tetragonal AlAgTe₂ [No. 122]
functional: PET-OMAD-S (machine-learned potential)
lowest q = 0 optical phonon frequency ν_opt (minus sign if imaginary): 29.63 cm⁻¹
αV/3 (300 K): 5.726 ppm/°C
Grüneisen coefficient at a temperature of 300 K: 0.624
heat capacity Cp at room temperature: 94.72 J/(mol K)
entropy at 298.15 K: 167.44 J/(mol K)

antifluorite Na₂O
functional: DFT (PBEsol)
lowest q = 0 optical phonon frequency ν_opt (minus sign if imaginary): 238.4 cm⁻¹
αV/3 (300 K): 26.95 ppm/°C
Grüneisen coefficient at a temperature of 300 K: 1.505
heat capacity Cp at room temperature: 69.27 J/(mol K)
entropy at 298.15 K: 75.24 J/(mol K)
expt.: heat capacity 69.1 J/(mol K) (298 K), standard entropy 75.1 J/(mol K) (298 K)

rhombohedral BeK₄P₂ [No. 166]
functional: DFT (PBEsol)
lowest q = 0 optical phonon frequency ν_opt (minus sign if imaginary): 54.79 cm⁻¹
αV/3 (300 K): 25.52 ppm/°C
CTE perpendicular to c at room temperature: 31.87 ppm/°C
linear thermal expansion coefficient parallel to the c axis at room temperature: 12.83 ppm/°C
Grüneisen coefficient at a temperature of 300 K: 1.197
heat capacity Cp at room temperature: 164.78 J/(mol K)

hexagonal VB₂, at p = 15 GPa
functional: DFT (PBEsol)
lowest q = 0 optical phonon frequency ν_opt (minus sign if imaginary): 524.0 cm⁻¹
αV/3 (300 K): 4.260 ppm/°C
CTE perpendicular to c at room temperature: 2.716 ppm/°C
linear thermal expansion coefficient parallel to the c axis at room temperature: 7.349 ppm/°C
Grüneisen coefficient at a temperature of 300 K: 1.393
heat capacity Cp at room temperature: 43.20 J/(mol K)
expt.: VB2 (P6/mmm) at ambient pressure: linear thermal expansion coefficient 7.6 10⁻⁶/K, linear thermal expansion coefficient 4.7 10⁻⁶/K (in the basal plane, 300 K, high-temperature X-ray powder diffraction); VB2 (hexagonal, P6/mmm) at ambient pressure: heat capacity 48.6 J/(mol K)

AgMo3 [Pm-3m]
functional: DFT (PBEsol)
lowest q = 0 optical phonon frequency ν_opt (minus sign if imaginary): 156.3 cm⁻¹
αV/3 (300 K): 7.631 ppm/°C
Grüneisen coefficient at a temperature of 300 K: 2.163
heat capacity Cp at room temperature: 97.36 J/(mol K)
entropy at 298.15 K: 129.84 J/(mol K)

trigonal CSi₇ [No. 156]
functional: PET-OMAD-S (machine-learned potential)
lowest q = 0 optical phonon frequency ν_opt (minus sign if imaginary): 79.57 cm⁻¹
heat capacity Cp at room temperature: 154.24 J/(mol K)

fluorite-type LuH2 [Fm-3m]
functional: DFT (PBEsol)
lowest q = 0 optical phonon frequency ν_opt (minus sign if imaginary): 1000 cm⁻¹
αV/3 (300 K): 5.854 ppm/°C
Grüneisen coefficient at a temperature of 300 K: 0.990
heat capacity Cp at room temperature: 32.28 J/(mol K)
entropy at 298.15 K: 44.28 J/(mol K)

rhombohedral AlBNSb [No. 160]
functional: PET-OMAD-S (machine-learned potential)
lowest q = 0 optical phonon frequency ν_opt (minus sign if imaginary): 113.3 cm⁻¹
αV/3 (300 K): 4.481 ppm/°C
CTE perpendicular to c at room temperature: 2.470 ppm/°C
linear thermal expansion coefficient parallel to the c axis at room temperature: 8.504 ppm/°C
Grüneisen coefficient at a temperature of 300 K: 0.787
heat capacity Cp at room temperature: 72.80 J/(mol K)

NiAl3 [P-6m2]
functional: PET-OMAD-S (machine-learned potential)
lowest q = 0 optical phonon frequency ν_opt (minus sign if imaginary): 111.3 cm⁻¹
αV/3 (300 K): 22.64 ppm/°C
CTE perpendicular to c at room temperature: 28.05 ppm/°C
linear thermal expansion coefficient parallel to the c axis at room temperature: 11.81 ppm/°C
Grüneisen coefficient at a temperature of 300 K: 2.794
heat capacity Cp at room temperature: 94.64 J/(mol K)

rutile SnO₂ [No. 136], at p = 1.5 GPa
functional: DFT (PBEsol)
lowest q = 0 optical phonon frequency ν_opt (minus sign if imaginary): 96.58 cm⁻¹
αV/3 (300 K): 3.114 ppm/°C
CTE perpendicular to c at room temperature: 2.700 ppm/°C
linear thermal expansion coefficient parallel to the c axis at room temperature: 3.942 ppm/°C
Grüneisen coefficient at a temperature of 300 K: 0.708
heat capacity Cp at room temperature: 56.31 J/(mol K)
expt.: SnO2 (P42/mnm) at ambient pressure: linear thermal expansion coefficient 3.76 10⁻⁶/K (295 to 923 K), linear thermal expansion coefficient 4 10⁻⁶/K (in the basal plane, 295 K), heat capacity 52.59 J/(mol K) (298.15 K, evaluated compilation); SnO2 (cassiterite, P42/mnm) at ambient pressure: linear thermal expansion coefficient 3.9 10⁻⁶/K (along c, 313 K); SnO2 (rutile, P42/mnm) at ambient pressure: Grüneisen parameter 0.892 (298 K, thermodynamic, from measured expansion, bulk modulus and heat capacity)

trigonal SnGaBaH [No. 156]
functional: DFT (PBEsol)
lowest q = 0 optical phonon frequency ν_opt (minus sign if imaginary): 95.57 cm⁻¹
αV/3 (300 K): 14.32 ppm/°C
CTE perpendicular to c at room temperature: 11.12 ppm/°C
linear thermal expansion coefficient parallel to the c axis at room temperature: 20.72 ppm/°C
Grüneisen coefficient at a temperature of 300 K: 1.181
heat capacity Cp at room temperature: 80.84 J/(mol K)

cubic NiHfGe [No. 216]
functional: DFT (PBEsol)
lowest q = 0 optical phonon frequency ν_opt (minus sign if imaginary): 200.1 cm⁻¹
αV/3 (300 K): 7.635 ppm/°C
Grüneisen coefficient at a temperature of 300 K: 1.522
heat capacity Cp at room temperature: 70.44 J/(mol K)
entropy at 298.15 K: 91.23 J/(mol K)
refractive index difference ne − no: 0.000

CuGeP2 [I-42d]
functional: DFT (PBEsol)
lowest q = 0 optical phonon frequency ν_opt (minus sign if imaginary): 98.17 cm⁻¹
αV/3 (300 K): 4.593 ppm/°C
Grüneisen coefficient at a temperature of 300 K: 0.634
heat capacity Cp at room temperature: 90.12 J/(mol K)
entropy at 298.15 K: 112.68 J/(mol K)

K2PdBr4 [P4/mmm]
functional: PET-OMAD-S (machine-learned potential)
lowest q = 0 optical phonon frequency ν_opt (minus sign if imaginary): 47.70 cm⁻¹
αV/3 (300 K): 48.86 ppm/°C
CTE perpendicular to c at room temperature: 40.64 ppm/°C
linear thermal expansion coefficient parallel to the c axis at room temperature: 65.30 ppm/°C
Grüneisen coefficient at a temperature of 300 K: 1.402
heat capacity Cp at room temperature: 180.25 J/(mol K)

L21 InCu₂Zr
functional: PET-OMAD-S (machine-learned potential)
lowest q = 0 optical phonon frequency ν_opt (minus sign if imaginary): 130.6 cm⁻¹
αV/3 (300 K): 14.26 ppm/°C
Grüneisen coefficient at a temperature of 300 K: 2.050
heat capacity Cp at room temperature: 98.48 J/(mol K)
entropy at 298.15 K: 150.72 J/(mol K)

tetragonal AlGa₂As₃ [No. 119]
functional: DFT (PBEsol)
lowest q = 0 optical phonon frequency ν_opt (minus sign if imaginary): 70.25 cm⁻¹
αV/3 (300 K): 5.439 ppm/°C
Grüneisen coefficient at a temperature of 300 K: 0.686
heat capacity Cp at room temperature: 137.64 J/(mol K)
entropy at 298.15 K: 187.92 J/(mol K)

wurtzite AlP [P63mc]
functional: PET-OMAD-S (machine-learned potential)
lowest q = 0 optical phonon frequency ν_opt (minus sign if imaginary): 91.82 cm⁻¹
αV/3 (300 K): 2.068 ppm/°C
CTE perpendicular to c at room temperature: 3.611 ppm/°C
linear thermal expansion coefficient parallel to the c axis at room temperature: -1.018 ppm/°C
Grüneisen coefficient at a temperature of 300 K: 0.304
heat capacity Cp at room temperature: 41.54 J/(mol K)
expt.: AlP (zinc blende, F-43m): linear thermal expansion coefficient 4.5 10⁻⁶/K; AlP (zincblende, F-43m): heat capacity 42 J/(mol K) (298.15 K)

rhombohedral ordered Ge₀.₅Sn₀.₅S₀.₅Se₀.₅ [No. 160]
functional: DFT (PBEsol)
lowest q = 0 optical phonon frequency ν_opt (minus sign if imaginary): 62.82 cm⁻¹
αV/3 (300 K): 13.80 ppm/°C
Grüneisen coefficient at a temperature of 300 K: 1.125
heat capacity Cp at room temperature: 49.06 J/(mol K)
entropy at 298.15 K: 83.44 J/(mol K)

alpha-Sc, at p = 4 GPa
functional: DFT (PBEsol)
lowest q = 0 optical phonon frequency ν_opt (minus sign if imaginary): 141.8 cm⁻¹
αV/3 (300 K): 6.349 ppm/°C
Grüneisen coefficient at a temperature of 300 K: 0.725
heat capacity Cp at room temperature: 24.80 J/(mol K)
entropy at 298.15 K: 32.76 J/(mol K)
expt.: Sc (P63/mmc) at ambient pressure: linear thermal expansion coefficient 10 10⁻⁶/K, Grüneisen parameter 1.17, standard entropy 34.6 J/(mol K) (298.15 K, evaluated compilation); Sc (close-packed hexagonal, P63/mmc) at ambient pressure: heat capacity 6.09 cal/(mol K)

tetragonal Pd₂SrP₂ [No. 139]
functional: DFT (PBEsol)
lowest q = 0 optical phonon frequency ν_opt (minus sign if imaginary): 90.22 cm⁻¹
αV/3 (300 K): 15.22 ppm/°C
Grüneisen coefficient at a temperature of 300 K: 2.366
heat capacity Cp at room temperature: 121.65 J/(mol K)
entropy at 298.15 K: 172.60 J/(mol K)

NiAs-type NiSb
functional: DFT (PBEsol)
lowest q = 0 optical phonon frequency ν_opt (minus sign if imaginary): 133.3 cm⁻¹
αV/3 (300 K): 12.04 ppm/°C
CTE perpendicular to c at room temperature: 11.73 ppm/°C
linear thermal expansion coefficient parallel to the c axis at room temperature: 12.67 ppm/°C
Grüneisen coefficient at a temperature of 300 K: 1.962
heat capacity Cp at room temperature: 49.24 J/(mol K)
expt.: heat capacity 49.7 J/(mol K) (B8, 298 K)

cubic ZnCu₂Li [No. 225]
functional: DFT (PBEsol)
lowest q = 0 optical phonon frequency ν_opt (minus sign if imaginary): 135.7 cm⁻¹
αV/3 (300 K): 20.79 ppm/°C
Grüneisen coefficient at a temperature of 300 K: 1.928
heat capacity Cp at room temperature: 93.96 J/(mol K)
entropy at 298.15 K: 126.36 J/(mol K)

α-NiS
functional: PET-OMAD-S (machine-learned potential)
lowest q = 0 optical phonon frequency ν_opt (minus sign if imaginary): 97.10 cm⁻¹
αV/3 (300 K): 20.78 ppm/°C
CTE perpendicular to c at room temperature: -13.05 ppm/°C
linear thermal expansion coefficient parallel to the c axis at room temperature: 88.46 ppm/°C
Grüneisen coefficient at a temperature of 300 K: 2.987
heat capacity Cp at room temperature: 49.10 J/(mol K)
expt.: NiS (R3m): linear thermal expansion coefficient 14.5 10⁻⁶/K (295 K), heat capacity 47.1 J/(mol K) (298.15 K, evaluated compilation)

L21 SnNi₂Sc
functional: PET-OMAD-S (machine-learned potential)
lowest q = 0 optical phonon frequency ν_opt (minus sign if imaginary): 108.5 cm⁻¹
αV/3 (300 K): 14.99 ppm/°C
Grüneisen coefficient at a temperature of 300 K: 2.244
heat capacity Cp at room temperature: 97.60 J/(mol K)
entropy at 298.15 K: 141.04 J/(mol K)